Calculated properties

Mn2AuSe4 (C2/m) was studied in DFT (r2SCAN), where its energy above hull (E_hull) equals 59 meV atom⁻¹, its cohesive energy per atom equals 3.39 eV atom⁻¹, its electronic density of states at the Fermi level N(EF) equals 0.29 per eV per atom, its unrenormalized Sommerfeld coefficient γ0 equals 4.76 mJ/(mol K²), its mass density equals 6.08 g/cm^3 and its ΔHf (incl. SOC) equals -0.529 eV atom⁻¹. Y5SiSe5 (C2/m) was studied in r2SCAN+rVV10, where its energy above hull (E_hull) equals 0.0 meV atom⁻¹, its cohesive energy per atom equals 5.62 eV atom⁻¹, its electronic density of states at the Fermi level N(EF) equals 0.20 per eV per atom, its unrenormalized Sommerfeld coefficient γ0 equals 5.1 mJ/(mol K²) and its mass density equals 5.04 g/cm^3. Within DFT (r2SCAN), BaPt2ZnSn (I-4m2) is found to have an energy above hull (E_hull) of 89 meV atom⁻¹, a cohesive energy per atom of 4.37 eV atom⁻¹, an electronic density of states at the Fermi level N(EF) of 0.51 per eV per atom, an unrenormalized Sommerfeld coefficient γ0 of 6.00 mJ/(mol K²), a mass density of 10.4 g/cm^3 and a ΔHf (incl. SOC) of -0.713 eV atom⁻¹. Within DFT (r2SCAN), MoMn3N (Pm-3m) is found to have an energy above hull (E_hull) of 196 meV atom⁻¹, a cohesive energy per atom of 4.13 eV atom⁻¹, an electronic density of states at the Fermi level N(EF) of 0.49 per eV per atom, an unrenormalized Sommerfeld coefficient γ0 of 5.75 mJ/(mol K²) and a mass density of 7.55 g/cm^3. Within DFT (r2SCAN), GdFe4Al8 (I4/mmm) is found to have an energy above hull (E_hull) of 0.0 meV atom⁻¹, a cohesive energy per atom of 4.33 eV atom⁻¹, an electronic density of states at the Fermi level N(EF) of 0.46 per eV per atom, an unrenormalized Sommerfeld coefficient γ0 of 14.0 mJ/(mol K²) and a mass density of 5.19 g/cm^3. Ni3Au2Zn4 (C2/m) was studied in DFT (r2SCAN), where its energy above hull (E_hull) equals 66 meV atom⁻¹, its cohesive energy per atom equals 3.13 eV atom⁻¹, its electronic density of states at the Fermi level N(EF) equals 0.42 per eV per atom, its unrenormalized Sommerfeld coefficient γ0 equals 8.91 mJ/(mol K²), its mass density equals 11.61 g/cm^3 and its ΔHf (incl. SOC) equals -0.175 eV atom⁻¹. Within DFT (r2SCAN), MnFeB (Cmcm) is found to have an energy above hull (E_hull) of 47 meV atom⁻¹, a cohesive energy per atom of 4.96 eV atom⁻¹, an electronic density of states at the Fermi level N(EF) of 0.44 per eV per atom, an unrenormalized Sommerfeld coefficient γ0 of 3.12 mJ/(mol K²) and a mass density of 7.09 g/cm^3. Within DFT (r2SCAN), Ag6ZnAl5 (C2/m) is found to have an energy above hull (E_hull) of 34 meV atom⁻¹, a cohesive energy per atom of 3.07 eV atom⁻¹, an electronic density of states at the Fermi level N(EF) of 0.32 per eV per atom, an unrenormalized Sommerfeld coefficient γ0 of 9.1 mJ/(mol K²) and a mass density of 7.21 g/cm^3. Sr2Zn2Al (C2/m) was studied in DFT (r2SCAN), where its energy above hull (E_hull) equals 17 meV atom⁻¹, its cohesive energy per atom equals 2.27 eV atom⁻¹, its electronic density of states at the Fermi level N(EF) equals 0.56 per eV per atom, its unrenormalized Sommerfeld coefficient γ0 equals 6.55 mJ/(mol K²) and its mass density equals 4.08 g/cm^3. Ti3Mn2Ir (P4/mmm) was studied in DFT (r2SCAN), where its energy above hull (E_hull) equals 25 meV atom⁻¹, its cohesive energy per atom equals 5.08 eV atom⁻¹, its electronic density of states at the Fermi level N(EF) equals 0.44 per eV per atom, its unrenormalized Sommerfeld coefficient γ0 equals 6.30 mJ/(mol K²), its mass density equals 9.00 g/cm^3 and its ΔHf (incl. SOC) equals -0.472 eV atom⁻¹. Within DFT (r2SCAN), Rh2Zn3Ga2 (C2/m) is found to have an energy above hull (E_hull) of 37 meV atom⁻¹, a cohesive energy per atom of 3.43 eV atom⁻¹, an electronic density of states at the Fermi level N(EF) of 0.26 per eV per atom, an unrenormalized Sommerfeld coefficient γ0 of 4.27 mJ/(mol K²) and a mass density of 9.34 g/cm^3. Within r2SCAN+rVV10, Rb6ScS4 (P63mc) is found to have an energy above hull (E_hull) of 0.0 meV atom⁻¹, a cohesive energy per atom of 3.39 eV atom⁻¹, an electronic density of states at the Fermi level N(EF) of 0.12 per eV per atom, an unrenormalized Sommerfeld coefficient γ0 of 3.1 mJ/(mol K²) and a mass density of 2.98 g/cm^3. Within DFT (r2SCAN), Ti5As3 (Pnma) is found to have an energy above hull (E_hull) of 24 meV atom⁻¹, a cohesive energy per atom of 4.98 eV atom⁻¹, an electronic density of states at the Fermi level N(EF) of 0.72 per eV per atom, an unrenormalized Sommerfeld coefficient γ0 of 13.52 mJ/(mol K²) and a mass density of 6.03 g/cm^3. Y6ScZn2 (C2/m) was studied in DFT (r2SCAN), where its energy above hull (E_hull) equals 67 meV atom⁻¹, its cohesive energy per atom equals 3.64 eV atom⁻¹, its electronic density of states at the Fermi level N(EF) equals 0.84 per eV per atom, its unrenormalized Sommerfeld coefficient γ0 equals 17.73 mJ/(mol K²) and its mass density equals 4.77 g/cm^3. When CeO (Fm-3m) is measured, the density is 7.9 g/cm³. Within DFT (r2SCAN), NaCl-type CeO is found to have an energy above hull (E_hull) of 0.0 meV atom⁻¹, a cohesive energy per atom of 6.49 eV atom⁻¹, an electronic density of states at the Fermi level N(EF) of 0.67 per eV per atom, an unrenormalized Sommerfeld coefficient γ0 of 3.18 mJ/(mol K²) and a mass density of 8.23 g/cm^3. Within DFT (r2SCAN), Hf3GeC2 (P63/mmc) is found to have an energy above hull (E_hull) of 0.0 meV atom⁻¹, a cohesive energy per atom of 7.35 eV atom⁻¹, an electronic density of states at the Fermi level N(EF) of 0.25 per eV per atom, an unrenormalized Sommerfeld coefficient γ0 of 3.54 mJ/(mol K²), a mass density of 11.87 g/cm^3 and a ΔHf (incl. SOC) of -0.986 eV atom⁻¹. Within DFT (r2SCAN), TiRhZnIn (F-43m) is found to have an energy above hull (E_hull) of 101 meV atom⁻¹, a cohesive energy per atom of 3.94 eV atom⁻¹, an electronic density of states at the Fermi level N(EF) of 0.31 per eV per atom, an unrenormalized Sommerfeld coefficient γ0 of 2.96 mJ/(mol K²) and a mass density of 8.69 g/cm^3. Sr2MgAl (P4/mmm) was studied in DFT (r2SCAN), where its energy above hull (E_hull) equals 87 meV atom⁻¹, its cohesive energy per atom equals 2.31 eV atom⁻¹, its electronic density of states at the Fermi level N(EF) equals 0.70 per eV per atom, its unrenormalized Sommerfeld coefficient γ0 equals 6.60 mJ/(mol K²) and its mass density equals 2.79 g/cm^3. Within DFT (r2SCAN), Pd2PtAu (P4/mmm) is found to have an energy above hull (E_hull) of 24 meV atom⁻¹, a cohesive energy per atom of 4.38 eV atom⁻¹, an electronic density of states at the Fermi level N(EF) of 0.97 per eV per atom, an unrenormalized Sommerfeld coefficient γ0 of 9.16 mJ/(mol K²), a mass density of 16.06 g/cm^3 and a ΔHf (incl. SOC) of -0.063 eV atom⁻¹. Ru2HfIn (P4/mmm) was studied in DFT (r2SCAN), where its energy above hull (E_hull) equals 32 meV atom⁻¹, its cohesive energy per atom equals 5.84 eV atom⁻¹, its electronic density of states at the Fermi level N(EF) equals 0.50 per eV per atom, its unrenormalized Sommerfeld coefficient γ0 equals 4.72 mJ/(mol K²), its mass density equals 12.48 g/cm^3 and its ΔHf (incl. SOC) equals -0.502 eV atom⁻¹. TiIr4Al5 (P4/mmm) was studied in DFT (r2SCAN), where its energy above hull (E_hull) equals 63 meV atom⁻¹, its cohesive energy per atom equals 6.03 eV atom⁻¹, its electronic density of states at the Fermi level N(EF) equals 0.21 per eV per atom, its unrenormalized Sommerfeld coefficient γ0 equals 5.0 mJ/(mol K²), its mass density equals 11.3 g/cm^3 and its ΔHf (incl. SOC) equals -0.898 eV atom⁻¹. When CaPd2P2 (I4/mmm) is measured, the Sommerfeld coefficient is 6.2 mJ/(mol K²) (by low-temperature heat capacity, on a single crystal). Within DFT (r2SCAN), CaPd2P2 (I4/mmm) is found to have an energy above hull (E_hull) of 0.0 meV atom⁻¹, a cohesive energy per atom of 4.34 eV atom⁻¹, an electronic density of states at the Fermi level N(EF) of 0.35 per eV per atom, an unrenormalized Sommerfeld coefficient γ0 of 4.10 mJ/(mol K²) and a mass density of 6.28 g/cm^3. Within DFT (r2SCAN), MoPd9Au2 (P4/mmm) is found to have an energy above hull (E_hull) of 25 meV atom⁻¹, a cohesive energy per atom of 4.19 eV atom⁻¹, an electronic density of states at the Fermi level N(EF) of 0.94 per eV per atom, an unrenormalized Sommerfeld coefficient γ0 of 26.6 mJ/(mol K²), a mass density of 13.06 g/cm^3 and a ΔHf (incl. SOC) of -0.077 eV atom⁻¹. LaNi2GeAs (P4/nmm) was studied in DFT (r2SCAN), where its energy above hull (E_hull) equals 37 meV atom⁻¹, its cohesive energy per atom equals 4.85 eV atom⁻¹, its electronic density of states at the Fermi level N(EF) equals 0.48 per eV per atom, its unrenormalized Sommerfeld coefficient γ0 equals 5.60 mJ/(mol K²) and its mass density equals 7.94 g/cm^3.